{"compound": "UPb₂LiS₅", "space_group": "Cmc2₁, orthorhombic", "method": "r2SCAN+rVV10", "spacing between the uppermost valence band and the next one of like spin [eV]": 0.04}
{"compound": "L12 ScAl3", "space_group": "Pm-3m", "system": "dilute Ti solute", "method": "r2SCAN", "remark": "it replaces Sc", "enthalpy of solution at saturation [eV]": 0.15, "ΔV [Å³ per solute atom]": -6.9}
{"compound": "C₁₃H₁₃OP", "space_group": "Pc, monoclinic", "method": "r2SCAN+rVV10", "number of electrons in occupied 2p states per O atom": 5.0, "occupied O 2p band centre relative to the VBM [eV]": -2.14}
{"compound": "γ-Ca2SiO4", "space_group": "Pnma", "system": "neutral Si vacancy, Si-rich", "method": "r2SCAN", "variation of the total magnetic moment [Bohr magnetons]": 0.0}
{"compound": "fcc Al (111) on cubic SrF₂ (111)", "method": "r2SCAN+rVV10", "remark": "this method failed a lab check: work of separation", "separation work [J/m^2]": 0.397}
{"compound": "ZnAgPtMg", "space_group": "F4̄3m, cubic", "method": "r2SCAN", "volume per atom [A^3/atom]": 15.5}
{"compound": "GaBaF₅", "space_group": "P2₁2₁2₁, orthorhombic", "system": "O_F, Wyck. 4a, frac. coords. 0.02 0.86 0.0", "method": "r2SCAN with HSE06 band edges", "acceptor ionization energy (0/1-) [eV]": 3.59, "(0/1-) acceptor level below the conduction band [eV]": 4.95}
{"compound": "AgLaSrTe₂S", "space_group": "Cmcm, orthorhombic", "system": "hole carriers", "method": "HSE06+SOC", "thermoelectric power at room temperature and a carrier density of 1e+18 cm⁻³ [μV/K]": 413, "thermoelectric power at room temperature and a carrier density of 1e+19 cm⁻³ [μV/K]": 226, "thermoelectric power at room temperature and a carrier density of 1e+20 cm⁻³ [μV/K]": 103, "thermoelectric power at room temperature and a carrier density of 1e+21 cm⁻³ [μV/K]": 29}
{"compound": "chalcopyrite CdSiAs₂", "method": "PBEsol", "calculated band gap Eg [eV]": 0.60, "measured": "band gap = 1.6 eV"}
{"compound": "omega-Ti", "method": "LDA", "volume per atom [A^3/atom]": 15.9, "measured": "Ti (P63/mmc): volume = 17.66 Å³/atom (diffraction)"}
{"compound": "ordered MgSe₀.₂S₀.₈", "space_group": "I4/mmm, tetragonal", "method": "r2SCAN", "maximum polar-mode LO frequency ωLO [cm⁻¹]": 406}
{"compound": "CrPbF₄", "space_group": "I4/mcm, tetragonal", "method": "r2SCAN+U", "energy above the convex hull [meV/atom]": 38, "crystal density [g/cm³]": 6.08, "SOC-corrected formation energy [eV/atom]": -2.583}
{"compound": "Ga₂Hf₄CN", "space_group": "P3̄m1, trigonal", "method": "r2SCAN", "hafnium 5d density of states at the Fermi energy per eV per hafnium atom": 0.53, "gallium 4s density of states at the Fermi energy per eV per gallium atom": 0.016, "gallium 4p density of states at the Fermi energy per eV per gallium atom": 0.15, "carbon 2p density of states at the Fermi energy per eV per carbon atom": 0.039, "nitrogen 2p density of states at the Fermi energy per eV per nitrogen atom": 0.032}
{"compound": "VBaCsO₄", "space_group": "Pnma, orthorhombic", "method": "r2SCAN shifted to the HSE06 gap", "direct-transition absorption onset at α = 1 × 10⁴ cm⁻¹ [eV]": 5.66, "calculated onset–gap separation (E_onset − E_gap) [eV]": 0.01, "direct-transition absorption onset at α = 10 × 10⁴ cm⁻¹ [eV]": 5.74, "589 nm absorption coefficient due to k-conserving transitions [per μm]": 0.00, "η_max of an ideal 0.5 μm thick solar cell (direct transitions only) [%]": 0.0}
{"compound": "Cr₃GaSe₆", "space_group": "P3m1, trigonal", "method": "r2SCAN", "formation energy per atom [eV/atom]": -0.80}
{"compound": "Pd₄NiO₅", "space_group": "P4₂/m, tetragonal", "method": "Meep, on r2SCAN+U with the gap of HSE06", "extinction ratio of the wire-grid polariser at a wavelength of 365 nm [dB]": 21.5, "transmission of the wire grid at 365 nm [%]": 69}
{"compound": "InHS", "space_group": "C2/m", "method": "r2SCAN+rVV10", "calculated band gap Eg [eV]": 2.06}
{"compound": "AgCa₂TeO₆", "space_group": "P1, triclinic", "method": "r2SCAN", "Te–O nearest-neighbor distance [Å]": 1.89, "Ag–O nearest-neighbor distance [Å]": 2.14, "Ca–O nearest-neighbor distance [Å]": 2.26}
{"compound": "CuTiSc", "space_group": "P4/nmm, tetragonal", "method": "r2SCAN", "Ti–Cu nearest-neighbor distance [Å]": 2.63, "Sc–Cu nearest-neighbor distance [Å]": 2.84}
{"compound": "HgPdGd", "space_group": "P6̄2m, hexagonal", "method": "r2SCAN", "Vzz at the Gd nucleus [×10²¹ V/m²]": -2.21, "abs(CQ) for Gd [MHz]": 68.0, "highest pure quadrupole resonance frequency of gadolinium [MHz]": 34.9}
{"compound": "B2 ScAl", "space_group": "Pm-3m", "system": "Al 2p3/2 core level", "method": "HSE06", "BE relative to EF [eV]": 72.66}
{"compound": "CeFe2Al10", "space_group": "Cmcm", "method": "r2SCAN", "Vzz at the Fe nucleus [×10²¹ V/m²]": 1.11, "asymmetry parameter η of the Fe EFG tensor": 0.26}
{"compound": "Cu₃NaF₆", "space_group": "Cmmm, orthorhombic", "method": "r2SCAN+U", "number of electrons in occupied 3d states per Cu atom": 9.4, "mean energy of the filled copper 3d states measured from the Fermi level [eV]": -3.89, "number of electrons in occupied 2p states per F atom": 5.7, "mean energy of the filled fluorine 2p states measured from the Fermi level [eV]": -5.85}
{"compound": "BiAgNdLi₂", "space_group": "P4/nmm, tetragonal", "system": "compare: mixture", "method": "RPBE against the same mixture", "energy above the competing-phase mixture (RPBE) [meV/atom]": 7}